1. monoclinic FHo3O10Si3 (P21/c, monoclinic): hybrid DFT (HSE06) (remark: 4f levels left out) computed band gap 7.02 eV
2. monoclinic Rb2KPuF6 (rubidium potassium plutonium fluoride) (C2/m, monoclinic): hybrid DFT (HSE06) computed band gap 3.40 eV
3. (110)-oriented cubic Mg-Sc-Rh-Pd compound MgScRhPd surface (F-43m, cubic), 4.5 Å thick: DFT (r2SCAN) computed band gap 0.00 eV
4. Zr10Ga3Bi3 (P-62m): DFT (r2SCAN) computed band gap 0.00 eV
5. orthorhombic HfO6Si2 (C222, orthorhombic), 10 GPa: HSE06@PBE computed band gap 6.63 eV
6. tetragonal BaNiN (barium nickel nitride) (P42/mmc, tetragonal): DFT-PBEsol computed band gap 0.00 eV
7. Ba2RhPd (R3m), +2.25% uniaxial strain along [1-100]: hybrid DFT (HSE06) computed band gap 0.00 eV
8. monoclinic Ni5Mo7O26 (nickel molybdenum oxide) (P2, monoclinic): r2SCAN+U+rVV10 computed band gap 2.00 eV
9. tetragonal Ru-In compound RuIn3 (P42/mnm, tetragonal), under +2.4% shear between [001] and [110]: HISS computed band gap 0.56 eV
10. monoclinic MgSc2F8 (magnesium scandium fluoride) (C2/m, monoclinic): DFT (r2SCAN) computed band gap 6.86 eV
11. monoclinic potassium hexabromoosmate(IV) (C2/m, monoclinic), (001) surface, 11.9 Å thick: optPBE-vdW computed band gap 0.00 eV
12. trigonal CaGeN (P-3m1, trigonal): hybrid DFT (HSE06) computed band gap 0.00 eV
13. triclinic O4PoRb4 (P-1, triclinic): hybrid DFT (HSE06) computed band gap 3.30 eV
14. triclinic Cu21Mn3O32P5Si3 (P1, triclinic): DFT (r2SCAN) computed band gap 0.54 eV
15. orthorhombic BaSrMg3O5 (barium strontium magnesium oxide) (Imm2, orthorhombic): hybrid DFT (HSE06) computed band gap 3.11 eV
16. tetragonal CuInCl4 (copper indium chloride) (I-4, tetragonal): WC computed band gap 1.22 eV
17. trigonal nitrogen oxide trifluoride (P-3m1, trigonal): hybrid DFT (HSE06) computed band gap 7.33 eV
18. tetragonal La-Ag compound La5Ag (P4/mmm, tetragonal), +3% biaxial strain parallel to (110): DFT (LDA) computed band gap 0.00 eV
19. rhombohedral Mg6SeTe5 (R3, rhombohedral): DD-PBE0 computed band gap 3.51 eV
20. orthorhombic Ta-Co-Ni compound Ta4Co3Ni (Amm2, orthorhombic): HSE12s computed band gap 0.00 eV
21. PtSe2 (Pnma): DFT (r2SCAN) computed band gap 0.07 eV [experimental value: PtSe2 (1T, P-3m1): band gap = 0.62 eV (film, bilayer, scanning tunneling spectroscopy)]
22. hexagonal Gd2O2S (P-3m1): HISS computed band gap 4.33 eV [experimental value: optical gap = 4.6 eV (roughly, at an unstated temperature)]
23. orthorhombic Ca9Y2O12 (calcium yttrium oxide) (Cmcm, orthorhombic): hybrid DFT (HSE06) computed band gap 5.22 eV
24. half-Heusler LiInSn (F-43m): hybrid DFT (HSE06) computed band gap 0.00 eV